Simulation summary

formula  symmetry  system  method  remark  result  measured
CsK2Mn3(P2O7)2Cl  P2/c  -  r2SCAN+U shifted to the HSE06 gap  -  n(589 nm) nearly ⊥ bc 1.62; refractive index (589 nm, 10° from c) 1.63; refractive index along the b axis at 589 nm 1.65  -
SrBiO2F  P21/m  at 300 K  DFT-r2SCAN  -  median speed of heat-carrying phonons along the highest-κ direction 1.8 km/s; median lifetime of phonons carrying heat along the best-conducting direction 6.2 ps  -
Zr3NbCu2  No. 123  -  DFT-r2SCAN  -  volume scaling exponent of the magnetic moment 0.85; bulk modulus (K) 120 GPa  -
Rb2AgVS4  Fddd  -  RPBE  -  calculated band gap 1.39 eV  -
lead(II) oxide  No. 31  -  rev-vdW-DF2  -  V/N 19.1 Å³/atom  PbO (P4/nmm): volume = 19.68 Å³/atom (77 K, diffraction)
LiTlAgCl5  No. 15  -  r2SCAN+rVV10  -  hull distance 36 meV per atom; E_coh 2.85 eV/atom; mass density 4.24 g/cm^3; E_form (SOC) -1.122 eV/atom  -
TiS5 (010) surface  No. 63  -  r2SCAN+D4  -  surface energy σ 0.13 J/m2  -
Ba2CrSbO6  No. 225  -  r2SCAN+U  -  hull distance 0.0 meV per atom; mass density 6.89 g/cm^3; E_form (SOC) -2.567 eV/atom  -
cubic HfO2(110) grown on ZnSnF6(01-12)  -  -  r2SCAN+rVV10 with HSE06 band edges  -  valence band step from ZnSnF6 to HfO2 3.28 eV; conduction band step from ZnSnF6 to HfO2 2.38 eV  -
Fe2Pd7  No. 189  -  optPBE-vdW  doubtful: it includes the strain energy of another functional's geometry  ΔH_f -0.05 eV/atom  -
WFeNiIr  No. 119  -  DFT-r2SCAN  -  spectral reflectance R(λ) at 450 nm 57 %; spectral reflectance R(λ) at 550 nm 59 %; spectral reflectance R(λ) at 633 nm 61 %; spectral reflectance R(λ) at 650 nm 61 %  -
MgZrZn17  R3m  -  DFT-r2SCAN  -  principal EFG component V_zz at the Mg site 1.05 ×10²¹ V/m²; EFG asymmetry parameter η at the Mg site 0.00; magnitude of C_Q(Mg) 5.04 MHz; Mg NQR frequency ν_NQR (highest line) 1.51 MHz; principal EFG component V_zz at the Zr site 1.65 ×10²¹ V/m²; EFG asymmetry parameter η at the Zr site 0.00  -
magnesium pyroarsenate  No. 5  -  DFT-r2SCAN  -  mass density 3.97 g/cm^3; energy above the lowest-energy combination of other phases -5 meV per atom; E_coh 4.69 eV/atom  Mg2As2O7 (thortveitite type, C2/m): density = 3.982 g/cm³ (directly measured density)
CaZrRuO6  No. 163  -  DFT-r2SCAN  -  principal EFG component V_zz at the Ca site -0.24 ×10²¹ V/m²; EFG asymmetry parameter η at the Ca site 0.00; magnitude of C_Q(Ca) 0.232 MHz; Ca NQR frequency ν_NQR (highest line) 0.050 MHz; principal EFG component V_zz at the Zr site 5.48 ×10²¹ V/m²; EFG asymmetry parameter η at the Zr site 0.00  -
AuSi  Pnma  on the lattice of AuAl  DFT-r2SCAN  -  near-Fermi-level density of states (DOS, window half-width ≈ 0.2 eV) 0.348 states/eV per atom  -
Tl3Pm2HoSe6  No. 12  -  r2SCAN+rVV10  -  electron effective mass along a 0.51 m0; m_e* along b 0.59 m0; electron effective mass perpendicular to the ab plane 5.3 m0  -
Au2AlSn  R-3m  -  DFT-r2SCAN  -  Im ε_inter at ħω = 3 eV 12; Im ε_inter at ħω = 5 eV 4.7  -
w-BN  P63mc  holes  HSE06 + SOC  -  thermopower at 600 K for a doping level of 1e+18 cm⁻³ 631 uV/K; thermopower at 600 K for a doping level of 1e+19 cm⁻³ 433 uV/K; thermopower at 600 K for a doping level of 1e+20 cm⁻³ 240 uV/K; thermopower at 600 K for a doping level of 1e+21 cm⁻³ 87 uV/K  -
Zn3SeS2  Cc  -  DFT-r2SCAN  -  energy separation to the next conduction band at the CBM 1.14 eV; smallest separation ΔE_min to the next band for near-edge hole states 0.00 eV; hole effective mass in the lightest direction 0.51 m0; maximum eigenvalue of the hole effective-mass tensor 1.01 m0; absolute VBM offset between spin channels 0.00 eV; vertical energy spacing from the valence band edge to the next band below 0.03 eV  -
Ba3Ti2S7 (001) surface  No. 139  outermost layer S, subsurface Ba, from the bulk band edges  DFT-r2SCAN  -  surface IP 3.97 eV  -
YAM (YAM)  -  600 K  DFT-r2SCAN  -  κ_L along a 2.2 W/m-K; κ_L along b 2.0 W/m-K; phonon thermal conductivity parallel to c 1.8 W/m-K  -
GdAtBr2  No. 12  -  DFT-HSE06  -  calculated monolayer energy gap 4.15 eV  -
Sr2CdAs2  Cmc21  -  DFT-r2SCAN  signs depend on the cell's orientation  second-order nonlinear coefficient d33 -23.9 pm/V; second-order nonlinear coefficient d31 3.66 pm/V; second-order nonlinear coefficient d32 -3.29 pm/V  -
Bi3SbTe2  No. 15  -  r2SCAN+rVV10  -  ρ × λ (worst axis) 14.3 ×10⁻¹⁶ Ω m²  -
Ag2HgSiTe4  No. 121  Pd substitutional on Ag  r2SCAN+rVV10, against HSE06's band edges  -  ionization energy of the deepest defect level, measured from the nearer band edge 0.16 eV; donor depth below E_c 0.59 eV; acceptor ionization energy 0.51 eV; defect capture barrier E_b (classical) 0.34 eV; acceptor-related photoluminescence band maximum ħω_max 0.40 eV  -
half-Heusler ScPtSb  F-43m  -  LAK  -  ΔH_f -1.27 eV/atom  -
Sc4O  Cmce  -  DFT-r2SCAN  -  hyperbolic bandwidth 0.00 eV; C* value in CIELAB colour space 7; L* 74; CIELAB a* -1; b* value 7; lowest principal plasma energy 1.75 eV  -
Pd6PtCu  No. 123  -  DFT-r2SCAN  -  Pd 4d orbital occupancy per atom 9.3; barycentre of the filled part of the Pd 4d band referenced to the Fermi energy -2.67 eV; Pt 5d orbital occupancy per atom 9.0; barycentre of the filled part of the Pt 5d band referenced to the Fermi energy -2.98 eV; Cu 3d orbital occupancy per atom 9.8; barycentre of the filled part of the Cu 3d band referenced to the Fermi energy -1.98 eV  -
Ni6Cu5Al (001) surface  No. 71  5.3 Å thick  DFT-PBEsol  -  electron work function 4.98 eV  -
Sb2O3  Pmmn  -  optB88-vdW  -  calculated direct band gap 0.762 eV  Sb2O3 (orthorhombic, Pccn): optical gap = 3.3 eV
Sc2GeTe4  No. 12  -  PET-MAD-S 1.6 (machine-learned potential)  -  isotropic average of the lattice thermal conductivity tensor at room temperature 1.062 W/m-K; isotopically pure lattice thermal conductivity κ_pure at room temperature, averaged over x, y and z 1.066 W/m-K  -
Cr(110) in contact with AlPO4(10−12)  -  -  r2SCAN+rVV10  -  equilibrium interfacial distance d_0 1.24 Å  -